First-principles data

| crystal | symmetry | system | method | remark | result | lab value |
|---|---|---|---|---|---|---|
| TaSe2S | #63 | - | r2SCAN+rVV10 | - | Vzz(S) -4.19 ×10²¹ V/m²; asymmetry parameter of the electric field gradient at S 0.06; magnitude of the S quadrupole coupling constant 7.03 MHz; highest-frequency S NQR line 3.52 MHz | - |
| cubic Bi2Ru2O7(111)/hexagonal LaGa2(0001) | - | - | r2SCAN+rVV10 | - | work of separation 4.32 J m-2; minimum distance across the interface d_min 1.97 Å | - |
| C14H10Cl2N2O | #2 | - | r2SCAN+rVV10 | - | Vzz(O) -14.3 ×10²¹ V/m²; asymmetry parameter of the electric field gradient at O 0.36; magnitude of the O quadrupole coupling constant 8.86 MHz; highest-frequency O NQR line 2.59 MHz | - |
| Li2HoIO6 | R-3 | - | r2SCAN meta-GGA | 4f levels left out | distance to the convex hull 0.0 meV per atom; crystallographic density Dx 5.83 g/cm3; formation energy with SOC -1.915 eV per atom | - |
| YSc(BO3)2 | #148 | conduction-band electrons | HSE06 with spin–orbit coupling | - | (PF/τ)_max (300 K) 14 ×10¹⁰ W/(m K² s); (PF/τ)_max (600 K) 30 ×10¹⁰ W/(m K² s); (PF/τ)_max (900 K) 37 ×10¹⁰ W/(m K² s) | - |
| ThZr2N4 | #62 | - | HSE06 hybrid DFT | - | magnetic moment 0.0 Bohr magnetons per atom | - |
| TiPd3 | #59 | - | GGA-PBEsol | - | volume per atom 15 A^3/atom | TiPd3 (Pm-3m): volume 13.94 Å³/atom (diffraction) |
| CsPbInBr6 | #149 | - | HSE06 hybrid DFT | - | calculated minimum direct energy gap 3.77 eV; bandgap calculated with spin–orbit coupling (SOC) 3.43 eV; calculated SOC-corrected minimum direct gap 3.68 eV | - |
| Sc2Mg3 | P4/mmm | - | r2SCAN meta-GGA | - | magnetic moment 0.0 Bohr magnetons per atom | - |
| Ba3SrHf2S8 | #5 | - | GGA-PBEsol | - | min. optical phonon freq. at Γ (imag. as negative) 47.03 cm⁻¹; average high-frequency dielectric constant 4.981; directionally averaged long-wavelength refractive index 2.232 | - |
| MgZn2Te3 | #9 | p-type transport | r2SCAN with spin–orbit coupling | - | (PF/τ)_max (300 K) 6.4 ×10¹⁰ W/(m K² s); (PF/τ)_max (600 K) 18 ×10¹⁰ W/(m K² s); (PF/τ)_max (900 K) 32 ×10¹⁰ W/(m K² s) | - |
| Au6ZnGe2 | #12 | - | r2SCAN meta-GGA | - | Fermi-level density of states g(EF) in the presence of SOC 0.34 per eV per atom | - |
| HfFe4Pd | #216 | - | MACE-MPA-0 (machine-learned potential) | - | min. optical phonon freq. at Γ (imag. as negative) 121.5 cm⁻¹ | - |
| scrutinyite-type SnO2 | - | 600 K | r2SCAN meta-GGA | - | frequency ω at which the normalized cumulative κL of 100 nm grains reaches 50% 108 cm⁻¹; frequency ω at which the normalized cumulative κL of 100 nm grains reaches 90% 300 cm⁻¹ | - |
| Cd2HgTe3 (010) | #9 | 13.8 Å thick | r2SCAN meta-GGA | - | E_vac − E_CBM 4.2 eV | - |
| Cu8In6Sn6BiSb3 | #6 | - | GGA-PBEsol | - | mean density of states in a window of roughly ±0.4 eV centred on EF 0.372 states/eV per atom; excess enthalpy over a mechanical mixture of R3m Cu4In3Sn3Sb2 and R3m Cu4In3Sn3Bi2 0.908 meV per atom | - |